Calculated properties

* Gd6WO12 (R-3), gap: own, wavelength: 248, period: 100, width: 30, height: 150: Meep, on r2SCAN with the gap of VASP's r2SCAN wire-grid extinction ratio at 248 nm 13.7 dB, wire-grid transmittance at 248 nm 61 %
* indium plutonium bromide (InPu2Br6) (P-31m): r2SCAN+rVV10 formation energy -1.63 eV/atom
* tetragonal AuCsI3 perovskite (I4/mmm), electrons: HSE06 with spin–orbit coupling Seebeck coefficient at 300 K (doping 1e+18 per cm³) -504 μV/K, Seebeck coefficient at 300 K (doping 1e+19 per cm³) -306 μV/K, Seebeck coefficient at 300 K (doping 1e+20 per cm³) -116 μV/K, Seebeck coefficient at 300 K (doping 1e+21 per cm³) -22 μV/K
* zirconium silicide (Zr2Si) (I4/mcm): r2SCAN density of states within about 0.4 eV of the Fermi level 0.499 states/eV per atom, highest zone-centre vibration of the computed cell 337.0 cm⁻¹
* calcium osmium hydride (Ca2OsH6) (Fm-3m), at 300 K: r2SCAN cubic forces at classical thermal displacements percent of harmonic 18, tunnelling percent of conductivity 2
* monoclinic HfO2 (P2_1/c), defect pair of Hf-site Sc and Hf-site Ti: PBE0 (remark: the host may rearrange around Sc_Hf(+1)) binding energy (positive if they attract) (Sc_Hf(+1) + Ti_Hf(+1) → Sc_Hf–Ti_Hf(+2)) 0.02 eV
* CsPbBr3 (R-3c): PBEsol volume 39.5 Å³/atom; vs lab value: CsPbBr3 (Pnma): volume = 39.83 Å³/atom (diffraction)
* SrRuO3 (Pnma): r2SCAN mean phonon frequency (Sr) 134 cm-1, mean phonon frequency (Ru) 241 cm-1, mean phonon frequency (O) 383 cm-1
* C2CaO6Sr (Pmc2_1): PBEsol ΔSCF, scaled to measurement estimated energy of Ce³⁺'s lowest 4f-5d absorption 3.72 eV
* InCrVF6 (P312): r2SCAN+U other spins edge below the valence band top 1.99 eV, other spins edge above the conduction band bottom 0.96 eV
* AuCu2S4Sb (I-42m), electrons: r2SCAN with spin–orbit coupling (remark: The undoped crystal's own electrons and holes change the coefficient by 10 μV/K or more up to 10²⁰ per cm³ at 300 K, up to 10²⁰ at 600 K and up to 10²¹ at 900 K, and the second set's often at heavier doping and lower temperature too. Those values, of which some even have their sign reversed, hang on the overlap, and on giving electrons and holes the same relaxation time. r2SCAN can close a real gap. HSE06 gives these bands a gap of 0.34 eV) highest power factor over relaxation time (300 K) 5.0 ×10¹⁰ W/(m K² s), highest power factor over relaxation time (600 K) 12 ×10¹⁰ W/(m K² s), highest power factor over relaxation time (900 K) 17 ×10¹⁰ W/(m K² s)
* zinc rhodium selenide (ZnRh2Se4) (Fd-3m), temperature: 600, bands: hse06, carriers: electrons, doping: 19: r2SCAN's bands fitted to HSE06's (with spin-orbit coupling) band gap of the bands used, in HSE06 with spin-orbit coupling 1.18 eV
* NaSi2O4(OH)·H2O (Fdd2): r2SCAN electron Frohlich coupling 2.35, electron polaron binding 201 meV, electron polaron mass 0.80 m_e, mean longitudinal polar phonon 83 meV
* BaO6Te2 (Cmcm): r2SCAN isochoric specific heat at 298 K 0.355 J/(g K)
* CHf3N2 (P-3m1): r2SCAN formation energy -1.67 eV/atom
* radium gold oxide (Ra2AuO4) (I4/mmm): r2SCAN density 9.71 g/cm³, cohesive energy 4.22 eV/atom, states at Fermi level 0.08 per eV per atom